Simulation summary

We ran r²SCAN+U on BaW$_{16}$O$_{56}$P$_{4}$ (space group C2/m, #12) and found that its ΔE$_{f}$ is -2.3 eV/atom.
We ran r2SCAN meta-GGA on A15 Nb$_{3}$Si and found that its volume is 17 Å³ per atom. When Nb3Si (Pm-3m) is measured, the volume is 18.79 Å³/atom (diffraction).
We ran r2SCAN meta-GGA on SrTiNbIr2 (space group I-4m2) and found that its DOS at the Fermi level is 0.63 per eV per atom.
When Au$_{3}$Mg$_{5}$ (space group I4/mcm, #140) is calculated with r2SCAN meta-GGA, the electron occupation of the 5d subshell per gold atom is 9.8 and the band center ε_5d − E$_{F}$ of occupied Au states is -5.19 eV.
We ran r2SCAN meta-GGA on BiInAg$_{4}$ (space group F$\bar{4}$3m, #216) (remark: doubtful) and found that its transverse acoustic velocity v$_{T}$ in polycrystalline form is 1.130 km s⁻¹ and its Debye temperature (elastic) is 138.6 K.
We ran r2SCAN meta-GGA on Pd$_{4}$Sc$_{3}$Ge$_{2}$Si$_{2}$ (space group Immm, #71) (remark: metallic, and in good metals electrons carry most of the heat) and found that its B/G is 1.93, its longitudinal sound velocity v$_{L}$ is 5.85 km s⁻¹, its v$_{t}$ is 3.24 km s⁻¹, its Debye sound velocity v$_{D}$ is 3.61 km s⁻¹, its Debye temp. is 421 K and its minimum lattice contribution to the thermal conductivity is 1.1 W m-1 K-1.
When CoMnCaBaO$_{5}$ (space group I4/mmm, #139) ([001] axis strained by +2%, remaining dimensions unchanged) is calculated with r2SCAN meta-GGA, the calculated bandgap is 0.0 eV.
When the V(2p) photoemission peak of thortveitite-type zinc pyrovanadate (reference: vanadium, in space group 229) is calculated with r2SCAN meta-GGA, the E$_{B}$ referred to the valence-band maximum (VBM) is 514.59 eV, the core-level shift is 2.49 eV, the core-level shift in the initial-state approximation is 0.83 eV and the final-state contribution to the core-level shift is 1.66 eV.
When AgCrZrS4 (space group P2/m) is calculated with r2SCAN meta-GGA, the Bader partial charge averaged over Ag sites is 0.54 e, the Bader partial charge averaged over Cr sites is 1.40 e, the Bader partial charge averaged over Zr sites is 2.18 e and the Bader partial charge averaged over S sites is -1.03 e.
We ran HSE06 hybrid DFT on RuPSe (space group P2$_{1}$/c, #14) ((001)-plane biaxial strain: +2.25%) and found that its calculated direct band gap is 1.527 eV, its strain energy per atom is 20.58 meV atom⁻¹ and its average in-plane normal stress (+ tensile, − compressive) is 8.753 GPa.
We ran r2SCAN meta-GGA on GaNi$_{2}$Ti$_{2}$Sb (space group I$\bar{4}$2d, #122) and found that its hole eff. mass (ab plane) is 1.5 mₑ and its m*$_{h}$,∥c is 1.5 mₑ.
When holes in Na2Ga2GeS6 (space group Fdd2) is calculated with HSE06+SOC, the Seebeck coefficient at 900 K and a carrier concentration of 1e+18 cm⁻³ is 780 μV/K, the Seebeck coefficient at 900 K and a carrier concentration of 1e+19 cm⁻³ is 582 μV/K, the Seebeck coefficient at 900 K and a carrier concentration of 1e+20 cm⁻³ is 385 μV/K and the Seebeck coefficient at 900 K and a carrier concentration of 1e+21 cm⁻³ is 199 μV/K.